CuCo<sub>5</sub>Nb<sub>6</sub> (space group No. 71)
functional: PBEsol
net spin moment: 0.70 μB/atom

SnRhFeHf (space group No. 216)
functional: r2SCAN
wavelength at the reflectance minimum: 600 nm
reflectivity at the dip: 38 %

beta-AgI (space group No. 186)
functional: r2SCAN+D4
volume per atom: 35.0 Å³/atom
measured: volume 34.03 Å³/atom (diffraction)

NpY<sub>2</sub>Rb<sub>3</sub>Se<sub>6</sub> (space group No. 12)
functional: r2SCAN+rVV10
minimum yttrium–selenium bond distance d<sub>min</sub>: 2.89 Å
minimum neptunium–selenium bond distance d<sub>min</sub>: 2.95 Å
minimum rubidium–selenium bond distance d<sub>min</sub>: 3.38 Å

InGa3O6 (space group Cm), electrons
functional: r2SCAN + spin-orbit coupling
maximum power factor per unit relaxation time (PF/τ) at 300 K: 2.1 ×10¹⁰ W/(m K² s)
maximum power factor per unit relaxation time (PF/τ) at 600 K: 5.7 ×10¹⁰ W/(m K² s)
maximum power factor per unit relaxation time (PF/τ) at 900 K: 10 ×10¹⁰ W/(m K² s)

ordered TiPtS<sub>1.5</sub>Se<sub>2.5</sub> (space group No. 6)
functional: TM
spectral reflectance at 589 nm: 44.84 %
index of refraction at 589 nm: 3.360
589 nm extinction coefficient: 2.314
index of refraction at 193 nm: 2.050
193 nm extinction coefficient: 1.272

TiNpLiS<sub>4</sub> (space group No. 74), 237Np Mössbauer resonance
functional: r2SCAN
chemical isomer shift of neptunium with respect to NpAl<sub>2</sub>: 9 mm/s

La4Te3S (space group Cmmm)
functional: HSE06
calculated electronic band gap: 0.00 eV

CaSe2O5 (space group Pbca)
functional: r2SCAN
conduction-band effective mass: 1.80 m_0

IrZr<sub>2</sub>Si<sub>2</sub> (space group No. 71)
functional: r2SCAN
real dielectric function ε<sub>1</sub>(633 nm): 2.5
optical dielectric constant (imaginary part, 633 nm): 18

chalcopyrite GaAgS<sub>2</sub> (space group No. 122)
functional: LAK
longitudinal velocity of sound: 4.63 km s⁻¹
transverse sound velocity v<sub>t</sub>: 2.28 km s⁻¹
Debye temperature T<sub>D</sub>: 268 K
measured: Debye temperature 255 K (single crystal)

NH<sub>4</sub>WO<sub>3</sub> (100) surface (space group No. 115)
functional: r2SCAN
surface energy per unit area: 0.79 J m-2

Fm-3m Rh2P(111) on P2/c LuTaO4(010)
functional: r2SCAN+rVV10
closest atomic contact across the interface: 2.21 Å
interface dipole barrier: 0.45 eV

Pr3Sn5 (space group Cmcm), Sn 3d core level, reference: white tin, in space group 141
functional: r2SCAN
core-electron binding energy (CEBE) measured from the Fermi level: 484.91 eV
chemical shift of the core level: 0.01 eV
initial-state core-level shift: 0.00 eV
core-level shift due to final-state effects: 0.01 eV

RhSrAsF (space group No. 129)
functional: r2SCAN
400–700 nm absorption cross section per volume of a sphere in water in the small-particle limit: 14 μm²/μm³
700–1350 nm absorption cross section per volume of a sphere in water in the small-particle limit: 11 μm²/μm³

Ru<sub>2</sub>O<sub>5</sub> (space group No. 15)
functional: r2SCAN
bulk modulus B<sub>0</sub>: 170 GPa

Rh<sub>2</sub>CoLa<sub>6</sub> (space group No. 14)
functional: r2SCAN
average QTAIM atomic volume of La: 30.0 Å^3
average QTAIM atomic volume of Co: 23.1 Å^3
average QTAIM atomic volume of Rh: 32.5 Å^3

Ba2AsN2 (space group C2/m)
functional: r2SCAN+rVV10
E_above_hull: 85 meV/atom
energy of cohesion: 4.31 eV per atom
density: 4.62 g/cm3

Na2ZnGe (space group Cmcm)
functional: HSE06 + spin-orbit coupling
c-axis Seebeck coefficient α<sub>c</sub> (undoped, T = 300 K): -79 μV K⁻¹
c-axis Seebeck coefficient α<sub>c</sub> (undoped, T = 600 K): -103 μV K⁻¹
c-axis Seebeck coefficient α<sub>c</sub> (undoped, T = 900 K): -119 μV K⁻¹

baddeleyite (ZrO<sub>2</sub>), complex of H at an interstitial site and the Zr vacancy (H<sub>i</sub>–V<sub>Zr</sub>)
functional: PBE0
remark: the host may rearrange around v_Zr–H_i(+1); the host may rearrange around v_Zr(0); v_Zr can rearrange into a lower defect
complex binding energy (V<sub>Zr</sub><sup>0</sup> + H<sub>i</sub><sup>+</sup> → (V<sub>Zr</sub>-H<sub>i</sub>)<sup>+</sup>, energy released on pairing): 1.07 eV

NiCd<sub>2</sub>Tl<sub>3</sub>F<sub>9</sub> (space group No. 164)
functional: r2SCAN+U
conduction-band effective mass: 0.63 m_0

Ir<sub>3</sub>NiHf<sub>2</sub>Si<sub>4</sub> (space group No. 115)
functional: r2SCAN
Hf 5d PDOS at E<sub>F</sub> (states/eV/Hf atom): 0.73
Ni 3d PDOS at E<sub>F</sub> (states/eV/Ni atom): 0.38
Ir 5d PDOS at E<sub>F</sub> (states/eV/Ir atom): 0.39
Si 3p PDOS at E<sub>F</sub> (states/eV/Si atom): 0.26

Ga<sub>2</sub>CaSi<sub>2</sub> (space group No. 164)
functional: r2SCAN
average QTAIM atomic volume of Ca: 14.3 Å^3
average QTAIM atomic volume of Ga: 18.4 Å^3
average QTAIM atomic volume of Si: 26.7 Å^3

ordered ZrIn<sub>0.5</sub>Al<sub>0.5</sub> (space group No. 139), Fe at the Al position (Fe<sub>Al</sub>), 1 of 8 replaced
functional: r2SCAN
lattice parameter a: 4.367 Å
c: 8.607 Å
mean distance between the dopant and its 12 nearest neighbours: 3.053 Å
relative change in volume per atom: -0.451 %